Computed values

compound & symmetry & system & method & remark & result & experimental value \\
\hline
SrSeO$_{3}$ & P2$_{1}$/c & - & r²SCAN+rVV10 & - & average vibrational frequency of the strontium atoms 123 cm-1; average vibrational frequency of the selenium atoms 260 cm-1; average vibrational frequency of the oxygen atoms 409 cm-1 & - \\
francium rubidium selenide (Fr$_{3}$RbSe$_{2}$) & P$\bar{4}$m2 & - & r²SCAN+rVV10 & - & principal component of the electric field gradient at the rubidium site 0.58 ×10²¹ V/m²; rubidium electric field gradient (EFG) asymmetry parameter 0.00; modulus of the rubidium nuclear quadrupole coupling e²Qq/h 1.86 MHz; highest NQR transition frequency for Rb 0.929 MHz; principal component of the electric field gradient at the selenium site 2.23 ×10²¹ V/m²; selenium electric field gradient (EFG) asymmetry parameter 0.98 & - \\
C$_{9}$H$_{10}$O$_{4}$ & P2$_{1}$ & - & r²SCAN+rVV10 & - & mean atomic volume 9 Å³ per atom & volume 9.75 Å³/atom (298 K, diffraction) \\
Rb$_{2}$LiCmBr$_{6}$ & Fm$\bar{3}$m & - & r²SCAN+rVV10 & - & VB effective density of states at 300 K 5.5e+20 cm⁻³; E(VB) − E(VB−1) in the spin channel of the valence-band maximum 0.00 eV; splitting between the highest spin-up and highest spin-down valence states 0.10 eV & - \\
ScRu3Al2 & Cmmm & - & r2SCAN & - & reflectance at 450 nm 39 %; reflectance at 550 nm 37 %; reflectance at 633 nm 44 %; reflectance at 650 nm 45 % & - \\
Ag$_{3}$PtBr$_{6}$F$_{2}$ & C2/m & - & r²SCAN+rVV10 & - & net spin moment 0.0 μ_B/atom & - \\
Rb3TlCl4 & I4/mmm & - & mTASK & - & m$_{e}$* 0.73 mₑ & - \\
La4C2F5 & Immm & - & r2SCAN & - & elastic tensor component C$_{44}$ 19.3 GPa; elastic tensor component C$_{55}$ 38.7 GPa; elastic tensor component C$_{66}$ 37.4 GPa & - \\
calcium lanthanum cobalt nitride (Ca$_{7}$LaCo$_{8}$N$_{8}$) & P$\bar{4}$m2 & double counting: fixed, bands: r2scan, kelvin: 300 & r²SCAN+DMFT at 300 K with a fixed double counting & - & proportion of states on the magnetic ions at the poorer edge of the DMFT band gap, defined as 0 if the gap is absent or set by a broad band 0.00 % & - \\
CsOsO3N & Pnma & 189Os Mössbauer spectrum & r2SCAN & - & isomer shift δ at the Os site referred to the iridium-189 source -3.46 mm/s & - \\
Eu5Pt2 & C2/c & - & r2SCAN & - & n(Eu 5d) per atom summed over filled states 1.5; occupied Eu 5d band center relative to the Fermi level -1.95 eV; n(Eu 4f) per atom summed over filled states 6.8; occupied Eu 4f band center relative to the Fermi level -0.46 eV; n(Pt 5d) per atom summed over filled states 9.0; occupied Pt 5d band center relative to the Fermi level -3.25 eV & - \\
AgCuCdSnSe4 & I-4 & Sn vacancy & r²SCAN+rVV10 with HSE06 band edges & - & transition level ε(2+/1+) measured from the VBM 0.17 eV; transition level ε(2+/1+) measured down from the CBM 0.44 eV & - \\
magnesium mercury selenide (MgHg$_{5}$Se$_{6}$) & R3 & - & r2SCAN & - & mean atomic volume 29 Å³ per atom & - \\
K$_{4}$H$_{3}$F & I4/mmm & at 6 GPa & r2SCAN & without LO-TO splitting & ω$_{max}$(Γ) 827 cm-1 & - \\
HfVS$_{3}$Se & Pm & - & rVV10 & - & bulk modulus B$_{0}$ 39 GPa & - \\
hcp Al & - & - & LDA & - & minimum optical phonon frequency ω$_{min}$ at the Γ point (imaginary modes negative) 144.3 cm-1 & - \\
radium magnesium plutonium oxide (Ra$_{2}$MgPuO$_{6}$) & Fm$\bar{3}$m & - & r²SCAN+U & - & n(Pu 6d) per atom summed over filled states 1.8; band center ε_6d − E$_{VBM}$ of occupied Pu states -3.66 eV; n(Pu 5f) per atom summed over filled states 4.7; band center ε_5f − E$_{VBM}$ of occupied Pu states -2.12 eV; n(O 2p) per atom summed over filled states 4.9; band center ε_2p − E$_{VBM}$ of occupied O states -2.31 eV & - \\
rubidium silver protactinium bromide (Rb$_{2}$Ag$_{3}$PaBr$_{12}$) & R$\bar{3}$m & - & r²SCAN+rVV10 & - & density of states at the Fermi energy 0.058 per eV per atom & - \\
Aurivillius-phase SrBi$_{2}$Nb$_{2}$O$_{9}$ & Cmc2$_{1}$ & conduction electrons & r²SCAN + spin-orbit coupling & - & thermoelectric power (TEP) at 600 K with doping of 1e+18 per cubic centimetre -637 μV K⁻¹; thermoelectric power (TEP) at 600 K with doping of 1e+19 per cubic centimetre -439 μV K⁻¹; thermoelectric power (TEP) at 600 K with doping of 1e+20 per cubic centimetre -242 μV K⁻¹; thermoelectric power (TEP) at 600 K with doping of 1e+21 per cubic centimetre -67 μV K⁻¹ & - \\
Ba2TbSbO6 & Fm-3m & electrons & r²SCAN + spin-orbit coupling & - & peak τ-scaled power factor σS²/τ at 300 K 7.4 ×10¹⁰ W/(m K² s); peak τ-scaled power factor σS²/τ at 600 K 25 ×10¹⁰ W/(m K² s); peak τ-scaled power factor σS²/τ at 900 K 48 ×10¹⁰ W/(m K² s) & - \\
monoclinic Cs₂RbInF₄ & P2/m & - & SCAN & doubtful: it includes the strain energy of another functional's geometry & formation energy from the elements -2.6 eV atom⁻¹ & - \\
protactinium telluride (Pa$_{7}$Te) & Fm$\bar{3}$m & - & r2SCAN & - & mean Bader basin volume V$_{Bader}$ of Pa 24.2 Å3; mean Bader basin volume V$_{Bader}$ of Te 25.8 Å3 & - \\
HfSiO$_{4}$(101) deposited on OsAl$_{2}$(101) & - & - & r²SCAN+rVV10 & - & work of separation 2.51 J/m²; shortest distance across the interface 1.79 Å; interfacial dipole shift -1.42 eV & - \\
Mo3Al2Cu3 & P-4m2 & - & r2SCAN & - & mass per unit volume 7.932 g cm⁻³; average nearest-neighbor distance 2.616 Å; cell length a 3.889 Å; c 7.369 Å; ⟨d$_{NN}$⟩ (Al site, 12-fold coordination) 2.703 Å & - \\
CaSiTeO$_{6}$ & P312 & - & HSE06+BSE & - & E$_{B}$ of the lowest-lying direct exciton 1.557 eV; spectral position of the lowest-energy bright exciton 4.452 eV; RI at 589 nm (incl. excitons) 1.858 & - \\
AlN(10$\bar{1}$0) with a CoSi$_{2}$ overlayer & - & - & r2SCAN & - & γ$_{int}$ 2.04 J/m² & - \\
lanthanum gallium silicide (La$_{3}$Ga$_{2}$Si) & Pnma & - & r2SCAN & - & formation energy from the elements -0.7 eV atom⁻¹ & - \\
Sc5Co2Ge & I4/mcm & - & r2SCAN & - & smallest cobalt–cobalt separation d$_{min}$ 2.19 Å; minimum scandium–cobalt bond distance d$_{min}$ 2.68 Å; minimum scandium–germanium bond distance d$_{min}$ 2.89 Å & - \\
Sm$_{2}$O$_{2}$Te(101) deposited on trigonal La$_{2}$O$_{3}$(01$\bar{1}$1) & - & - & r²SCAN+rVV10 & - & work of separation 1.29 J/m²; shortest distance across the interface 2.33 Å; interfacial dipole shift 0.00719 eV & - \\
Sr2Rh3PdGe4 & P-4m2 & - & r2SCAN & - & principal component of the electric field gradient at the strontium site 1.54 ×10²¹ V/m²; strontium electric field gradient (EFG) asymmetry parameter 0.40; modulus of the strontium nuclear quadrupole coupling e²Qq/h 11.4 MHz; highest NQR transition frequency for Sr 1.87 MHz; principal component of the electric field gradient at the palladium site 6.86 ×10²¹ V/m²; palladium electric field gradient (EFG) asymmetry parameter 0.00 & - \\
yttrium bismuth ruthenium oxide (Y$_{2}$BiRuO$_{8}$) & Cmmm & - & r2SCAN & - & E(VB) − E(VB−1) in the spin channel of the valence-band maximum 0.16 eV & - \\
Zn$_{5}$SeS$_{4}$ & I$\bar{4}$m2 & Se on the S site (SeS), site 4f at 0 0.5 0.65, in the growth that favours it most & r²SCAN with HSE06 band edges & - & E$_{f}$(q = +2, E$_{F}$ = E$_{VBM}$) 1.05 eV; E$_{f}$(q = 0, E$_{F}$ = E$_{VBM}$) 0.06 eV & - \\